Calculated properties

r²SCAN+rVV10 run on Ag2BaSnSe4 (001) (I222) covered by WO3 (001) (P4/nmm) finished: work of separation (WoS) = 0.766 J m⁻², d_min (film–substrate) = 2.79 Å, interface dipole Δ = 1.15 eV
r²SCAN run on BiOF (Pbcm, #57) finished: mean atomic volume = 15 Å^3/atom [measured: BiOF (P4/nmm): volume = 14.57 Å³/atom (diffraction)]
r²SCAN+rVV10 run on 0D Cs3Sb2I9 finished: occupied I 5p band center relative to the valence band maximum = -1.93 eV
r²SCAN+U+rVV10 run on Mn3F8 (Cc) finished: in-plane electron effective mass = 6.9 mₑ, conduction-band density-of-states effective mass = 11 mₑ, N_C (300 K) = 9.8e+20 cm^-3, splitting between the lowest CB and the next like-spin CB = 0.00 eV, energy separation to the opposite-spin conduction band minimum = 1.88 eV, hole mass = 12 mₑ